Task: estimate the PBEsol result for hexagonal Li3Sb [P63/mmc].
Answer: lowest Γ-point phonon frequency excluding acoustic modes (imaginary reported as negative) 54.77 cm⁻¹

Q: What does r2SCAN give for SrCrF6 [R-3]?
A: The maximum atomic magnetic moment μ_max is 1.61 μ_B, the magnetic polarization J is 0.24 T and the magnetic energy difference ΔE = E_other − E_FM (lowest-energy other order) is 1 meV per magnetic atom.

Q: What does r2SCAN give for CaLu2O4 [Pnma]?
A: The heat of formation is -3.6 eV atom⁻¹.

Q: What does r2SCAN give for TaMoSb [P4/nmm]?
A: The cell volume per atom is 20 Å^3/atom.

Task: estimate the HSE06 result for Cs3Sb7 [R3c].
Answer: calculated E_gap 1.8 eV

Task: estimate the HSE06 result for LiPaN2 [I4_1/amd].
Answer: calculated lowest direct bandgap 3.01 eV

Q: What does r2SCAN give for W3Os4B3 [P6_3mc]?
A: The cell volume per atom is 12 Å^3/atom.

Experimentally, Ag2Te (P21/c) has a bulk modulus of 66.48 GPa (monoclinic beta-Ag2Te, powder, 300 K, high-pressure XRD).
Q: What does r2SCAN+rVV10 give for hessite (Ag2Te)?
A: The B_0 is 65 GPa.

Q: What does r2SCAN+rVV10 give for PbYCl5 [C2]?
A: The cell volume per atom is 25 Å^3/atom.

Q: What does r2SCAN give for a (11-20)-oriented Sn3C2Ge surface [P3m1] (slab thickness = 3.8 Å)?
A: The surface energy is 0.7 J/m2.

Task: estimate the r2SCAN result for BaIr2 [Fd-3m].
Answer: calculated E_gap 0.0 eV

Measurements on CaWO4 (I41/a) find a density of 6.1 g/cm³ (scheelite, specific gravity).
Q: What does PBE give for scheelite CaWO4?
A: The density ρ is 5.90 g/cc, the E_compound − E_competing phases is -123 meV/atom and the cohesive energy is 6.46 eV atom⁻¹.